Calculated properties

| Formula | Space group | System | Theory | Atomic volume [A^3/atom] | experiment |
|---|---|---|---|---|---|
| WTi2SiC4 | P3m1 | - | PET-OMat-S (machine-learned potential) | 13 | - |
| vacancy-ordered double perovskite Rb2TiCl6 | Fm-3m | - | MS-B86bl | 33 | volume 27.13 Å³/atom (diffraction) |
| MoZn16Sn15Sb16As16 | P1 | - | r2SCAN+rVV10 | 28 | - |
| LaNi2In | Amm2 | - | DFT-PBEsol | 18 | - |
| brownmillerite Sr2In2O5 | - | - | DFT-r2SCAN | 16 | volume 15.46 Å³/atom (diffraction) |
| Ce5UN6 | C2/m | - | DFT-r2SCAN | 16 | - |
| Pt4Cu3 | I4/mmm | - | DFT-PBEsol | 13 | - |
| Ni2Al | Cmc2_1 | at 10 GPa | MACE-MPA-0 (machine-learned potential) | 11 | - |
| BaZn2P2 | P-3m1 | - | DFT-PBEsol | 21 | BaZn2P2 (I4/mmm): volume 21.37 Å³/atom (diffraction) |
| PbTi4S8 | R-3m | - | DFT-r2SCAN | 22 | - |
| Rb3AgPu2O9 | P-3m1 | - | r2SCAN+U | 16 | - |
| NbMo3Se7Te | P3m1 | -1% biaxial strain in the (0001) plane | r2SCAN+D3(BJ) | 21 | - |